When monoclinic MnCd2CeO6 [P21/c] is calculated with HSE06, the largest unsigned sphere-projected magnetic moment among manganese sites is 2.67 Bohr magnetons.
We ran r²SCAN+rVV10 on a (110)-oriented surface of tetragonal MgTe [P42/mnm] (terminated by a half-occupied layer of Mg2Te2 over Mg) and found that its perpendicular relaxation of the outermost tellurium atoms away from the slab's central plane is -0.34 Å and its perpendicular relaxation of the outermost magnesium atoms away from the slab's central plane is -0.85 Å.
When VMo3 [Fm-3m] is calculated with PET-OMAD-S (machine-learned potential), the shear modulus (VRH average) is 82.58 GPa, the aggregate Young's modulus Y (VRH) is 222.3 GPa, the highest Γ-point phonon frequency of the simulation cell is 258.3 cm⁻¹, the alloy formation energy referenced to the Im-3m phases of molybdenum and vanadium is -100.0 meV per atom, the polycrystalline Poisson's ratio ν (Hill average) is 0.346 and the longitudinal sound speed in the polycrystalline material is 6.054 km s⁻¹.
When 4H-SnS2 [P63mc] (300 K) is calculated with r²SCAN+rVV10, the κ_lat is 11 W/(m·K), the lattice thermal conductivity κ_pure of isotopically pure material is 11 W/(m·K), the κ_lat (grain size 100 nm) is 6.5 W/(m·K), the lattice component of thermal diffusivity is 6.9 mm²/s, the heat capacity at constant volume (C_v) is 1.63 MJ/(m³ K) and the heat-capacity-weighted anharmonic phonon linewidth as a percentage of frequency is 1.8. Experiment gives SnS2 (P-3m1) a thermal conductivity of 3.45 W/(m K) (nanostructure, 16 nm, in the basal plane, 295 K, microfabricated thermoelectric measurement platform).
When a (001)-oriented surface of triclinic C12H14O16Zn3 [P-1] (terminated by HO over O) is calculated with r²SCAN+rVV10, the perpendicular relaxation of the outermost hydrogen atoms away from the slab's central plane is -0.59 Å and the perpendicular relaxation of the outermost oxygen atoms away from the slab's central plane is -1.03 Å.
When triclinic YNaP2Se6 [P-1] is calculated with r²SCAN+rVV10, the yttrium 4d occupation number per atom is 1.7, the phosphorus 3p occupation number per atom is 3.0, the selenium 4p occupation number per atom is 4.5 and the barycentre of the filled part of the Se 4p band referenced to the valence band edge E_v is -2.24 eV.
We ran r²SCAN+rVV10 on fcc Pb(100) deposited on hexagonal Mg3BN3(10-12) and found that its shortest interfacial contact distance is 2.37 Å.
We ran r²SCAN with HSE06 band edges on an O interstitial in rhombohedral SmRbO2 [R-3m] (remark: 4f levels left out) and found that its (0/+1) level relative to the valence band maximum is 0.72 eV, its (0/+1) level's depth below the conduction band minimum is 4.21 eV, its (-2/0) level relative to the valence band maximum is 3.18 eV and its (-2/0) level's depth below the conduction band minimum is 1.75 eV.